Laboratory data

Fe2TiSn (L2_1 full Heusler, Fm-3m, 16 atoms per cell, 300 K, synchrotron powder XRD) | experimental | cell volume V 223.1 Å³, or 13.94 Å³ per atom
YCo5 (CaCu5 type, P6/mmm, 6 atoms per cell) | experimental | cell volume V 83.42 Å³, or 13.90 Å³ per atom
LaFeAsO (P4/nmm, Z = 2, diffraction) | experimental | cell volume V 142.3 Å³, or 17.79 Å³ per atom
Li5Sn2 (R-3m, hexagonal axes, Z = 3, diffraction) | experimental | cell volume V 385.8 Å³, or 18.37 Å³ per atom
V5Ge3 (P63/mcm, 16 atoms per cell, diffraction) | experimental | cell volume V 227.6 Å³, or 14.23 Å³ per atom
CeCrS2O (C2/m, Z = 4, diffraction) | experimental | cell volume V 339.1 Å³, or 16.96 Å³ per atom
RbBr (Fm-3m, Z = 4) | experimental | cell volume V 321.4 Å³, or 40.18 Å³ per atom
C13H6F4O4S (P212121, Z = 4, 120 K, diffraction) | experimental | cell volume V 1220 Å³, or 10.89 Å³ per atom
AuSb2 (cP12, Pa-3, 12 atoms per cell) | experimental | cell volume V 295.4 Å³, or 24.62 Å³ per atom
YbRu4B4 (LuRu4B4 type, I41/acd, Z = 8) | experimental | cell volume V 825.3 Å³, or 11.46 Å³ per atom
CuMgAs (C38, P4/nmm, 6 atoms per cell) | experimental | cell volume V 97.27 Å³, or 16.21 Å³ per atom
U6Ni (U6Mn type, I4/mcm, 28 atoms per cell) | experimental | cell volume V 560.3 Å³, or 20.01 Å³ per atom
BP (zincblende, F-43m, 8 atoms per cell, 298 K) | experimental | cell volume V 93.58 Å³, or 11.70 Å³ per atom
LiNbO3 (R3c, hexagonal axes, Z = 6, 300 K, diffraction) | experimental | cell volume V 318.6 Å³, or 10.62 Å³ per atom
ZrNi4Al (F-43m, Z = 4, powder X-ray diffraction) | experimental | cell volume V 307.3 Å³, or 12.80 Å³ per atom
GeTe (R3m, hexagonal axes, Z = 3, 300 K, diffraction) | experimental | cell volume V 161.2 Å³, or 26.87 Å³ per atom
C8H12FeN2O2S2 (P-1, Z = 1, 100 K, diffraction) | experimental | cell volume V 313.4 Å³, or 11.61 Å³ per atom
IrAl (CsCl type, Pm-3m, 2 atoms per cell) | experimental | cell volume V 26.54 Å³, or 13.27 Å³ per atom
C10H12CuNa2O16 (P-1, 41 atoms per cell, 295 K, diffraction) | experimental | cell volume V 420.8 Å³, or 10.26 Å³ per atom
Co21W2B6 (Cr23C6 type (tau), Fm-3m, Z = 4) | experimental | cell volume V 1160 Å³, or 10.00 Å³ per atom
Zn2SiO4 (willemite, R-3, hexagonal axes, Z = 18) | experimental | cell volume V 1576 Å³, or 12.51 Å³ per atom
C8H3F5N (P-1, Z = 2, 153 K, diffraction) | experimental | cell volume V 376.3 Å³, or 11.07 Å³ per atom
GeO2 (hexagonal, P3121, Z = 3) | experimental | cell volume V 121.6 Å³, or 13.51 Å³ per atom
GaTeCl (Pnnm, Z = 4, diffraction) | experimental | cell volume V 345.6 Å³, or 28.80 Å³ per atom